According to PBEsol, tetragonal RuMoTi2 in P4/mmm has a frequency of the lowest Γ-point optical mode (negative values denote imaginary frequencies) of 146.4 cm⁻¹, a ρph(300 K) in the ab plane of 9.231 micro-ohm cm, a c-axis electron-phonon resistivity at 300 K of 10.73 micro-ohm cm, an e-ph coupling constant of 0.411 and an electron mean free path at 300 K of 7.872 nm.
At the AM05 level, cubic AlCu2Ru in F-43m (remark: doubtful) shows a density of states N(E) averaged over approximately EF ± 0.2 eV of 0.372 states/eV per atom.
According to r2SCAN+rVV10, triclinic FeTlSbI6 in P-1 has an E_form of -0.38 eV/atom.
According to PET-OMAD-S (machine-learned potential), NiAs-type palladium monotelluride (at 1 GPa) has a frequency of the lowest Γ-point optical mode (negative values denote imaginary frequencies) of 86.26 cm⁻¹.
At the PBEsol level, Au5Sn in R32 (+1.6% uniaxial strain along [0001]) (remark: doubtful) shows a strain-induced change in total energy of 1.627 meV atom⁻¹.
At the r2SCAN+rVV10 level, trigonal Mg3Nd2Te5 in P3m1 shows a V/N of 32.9 Å³/atom.
At the HSE06 level, orthorhombic BiLaS2I2 in Pmm2 shows a calculated Eg of 2.42 eV.
At the r2SCAN+rVV10 level, orthorhombic iron oxybromide in Pmmn shows a V/N of 17.8 Å³/atom.
At the PBEsol level, epsilon-zirconium dihydride in I4/mmm (at 4 GPa) shows a V/N of 8.7 Å³/atom. When ZrH2 (I4/mmm) at ambient pressure is measured, the volume is 9.25 Å³/atom (diffraction).
At the r²SCAN level, LiYSi in P-6m2 shows an E_form of -0.52 eV/atom.
At the PBEsol level, KNa2S in P-3m1 shows a lowest principal resistivity ρ_min at 300 K (phonon scattering only) of 11.61 micro-ohm cm, an electrical resistivity anisotropy ratio (max/min) of 186.79, a Ziman resistivity ρe-ph at T = 77 K of 3.37 micro-ohm cm, a phonon-limited (1/ρ)(dρ/dT) at T = 300 K of 0.35 % per K, a Drude relaxation time at 300 K of 48.0 fs and a plasma frequency (PBEsol) of 2.42 eV.
According to optB86b-vdW, monoclinic BiTl5O4 in C2/m has a crystallographic density Dx of 10.16 g cm⁻³ and a formation energy with respect to competing phases of 45 meV atom⁻¹.
According to isotropic Eliashberg theory in r2SCAN, CaYAl2Si2 in P-6m2 has an isotropic Migdal–Eliashberg critical temperature of 1.7 K.
At the PBEsol level, tetragonal ordered In0.75Ga0.25Se in I-42m (-0.75% uniaxial strain along [001]) shows a calculated Eg of 0.00 eV.
According to r²SCAN, tetragonal Ni2KTe2 in I4/mmm has a V/N of 24.0 Å³/atom.
According to LDA, monoclinic B2NP in Cm (-0.75% uniaxial strain along [010]) has a strain-induced change in total energy of 0.781 meV atom⁻¹ and a σ (uniaxial, tension positive) of -3.608 GPa.